First-principles data

[r²SCAN] CN₂Ta₃ (space group P6̄m2), oxygen incorporated on the nitrogen sublattice (site 1 of 2), 1 of 16 replaced: density of electronic states g(E) within roughly 0.4 eV on either side of the Fermi level = 0.322 states/eV per atom
[r²SCAN] AgIn₂Sn₂ (space group I4mm): density of electronic states g(E) within roughly 0.4 eV on either side of the Fermi level = 0.438 states/eV per atom
[GGA-PBEsol] CGaHf₃ (space group Cmcm), neutral interstitial hafnium, 30 atoms/cell: density of electronic states g(E) within roughly 0.4 eV on either side of the Fermi level = 0.517 states/eV per atom
[GGA-PBEsol] Al₆Au₃Co (space group P3m1): density of electronic states g(E) within roughly 0.4 eV on either side of the Fermi level = 0.247 states/eV per atom
[TM] MoS₃SeTa (space group Pmc2₁): density of electronic states g(E) within roughly 0.4 eV on either side of the Fermi level = 0.458 states/eV per atom
[LDA] CrVO4-type PVO4 (space group Cmcm), spins parallel: density of electronic states g(E) within roughly 0.4 eV on either side of the Fermi level = 0.488 states/eV per atom, spin polarization near the Fermi level = 99.14 %, largest local magnetic moment (spin contribution) = 1.834 μB [experiment: PVO4 (Cmcm): ordered moment = 0.8 μB (for V, 2 K, neutron powder diffraction)]
[vdW-DF-cx] AuC₂SiTa₄ (space group P6̄m2), neutral gold vacancy defect, 32 atoms/cell: density of electronic states g(E) within roughly 0.4 eV on either side of the Fermi level = 0.461 states/eV per atom
[optB88-vdW] Nb₂Ru₆Ta₃Ti (space group P4mm): density of electronic states g(E) within roughly 0.4 eV on either side of the Fermi level = 0.868 states/eV per atom
[GGA-PBEsol] AsNi₉Ru₂ (space group P4/mmm): density of electronic states g(E) within roughly 0.4 eV on either side of the Fermi level = 1.595 states/eV per atom
[AM05] CGaTi₂ MAX phase (space group P6₃/mmc), nitrogen incorporated on the carbon sublattice, 1 of 8 replaced: density of electronic states g(E) within roughly 0.4 eV on either side of the Fermi level = 0.380 states/eV per atom
[optB86b-vdW] AuRhV₃ (space group I4mm), silver incorporated on the rhodium sublattice, 1 of 5 replaced: density of electronic states g(E) within roughly 0.4 eV on either side of the Fermi level = 0.905 states/eV per atom
[r²SCAN] Mg4Y5Ag (space group P4/mmm), neutral Mg vacancy (8-fold site), 40-atom cell: density of electronic states g(E) within roughly 0.4 eV on either side of the Fermi level = 0.963 states/eV per atom